formula  symmetry  expt.  functional  result
Hf3Pd4Bi2Sb2  I-42m, tetragonal  -  r²SCAN  bulk elastic modulus 109 GPa
GaCrF6  R-3, rhombohedral  -  r2SCAN+U  stiffness matrix element C15 -3.7 GPa
Ba7Ge6  Pnma  -  r²SCAN  bulk elastic modulus 28 GPa
BaLa4Ti4O15  P3c1  -  G0W0 from r2SCAN, with spin-orbit coupling where it matters, averaged at 300 K, over all directions  mean effective mass of conduction electrons from one-shot GW 3.071 m_0
Ti6Pt7Al16  Fm-3m, cubic  -  r²SCAN  ε″ (interband, 0.5 eV) 34; ε″ (interband, 0.75 eV) 32; ε″ (interband, 1 eV) 26; ε″ (interband, 1.25 eV) 25; ε″ (interband, 1.5 eV) 22; ε″ (interband, 2 eV) 26
cubic GaN(110)/P(010) interface  -  -  r2SCAN+rVV10  interfacial work of separation 0.82 J m-2; smallest cross-interface atomic separation 1.82 Å; interfacial dipole shift -1.29 eV
SrZrO3 (SZO)  P4mm, tetragonal  SrZrO3 (Pnma): volume = 13.79 Å³/atom (diffraction)  r²SCAN  volume 14.3 Å³ per atom
K2NaBrF2  P4/mmm, tetragonal  -  r²SCAN  m*_DOS (electrons) 0.45 m_0; N_c at 300 K 7.6e+18 cm^-3; CB1–CB2 separation 1.83 eV; effective mass of holes 2.5 m_0; valence-band density-of-states effective mass 12 m_0; valence band effective density of states N_v at 300 K 1.1e+21 cm^-3